Simulation summary

Crystal	Symmetry	Case	Theory	Volume per atom [Å^3/atom]	lab value
ZnO (zinc(II) oxide)	F-43m	+3% strain applied along the [001] axis	PBEsol	11.8	unstrained ZnO (P63mc): volume 11.80 Å³/atom (diffraction)